TmHg₃ in P6₃/mmc, No. 194; r2SCAN; incompressibility 73 GPa
TaSi₂ (tantalum disilicide) in I4/mmm, No. 139, (211)-oriented surface; r2SCAN; E_surf 2.32 J/m²
Sn₃PbSi in R3m, No. 160; SevenNet-l3i5 (machine-learned potential); volume per atom 34.4 A^3/atom
B-V2O5 in C2/c; r2SCAN + SOC; electrical conductivity per relaxation time σ/τ of the undoped material at 900 K 0.00060 ×10¹⁸ per Ω m s
Li2MgCdN2 in R3m; LMBJ; computed lowest direct band-gap energy E_dir 1.473 eV
Pd₅AgAu₆ in Cmmm, No. 65; r2SCAN; volume per atom 16.3 A^3/atom
TlPbI₃ (thallium lead iodide) in Pnma, No. 62; PBEsol; volume per atom 38.7 A^3/atom; vs measured: TlPbI3 (Cmcm): volume = 40.81 Å³/atom (diffraction)
Ca₂Sc₃Ge₄ in Pnma, No. 62; r2SCAN; modulus of rigidity (G) 41 GPa; Young's modulus 104 GPa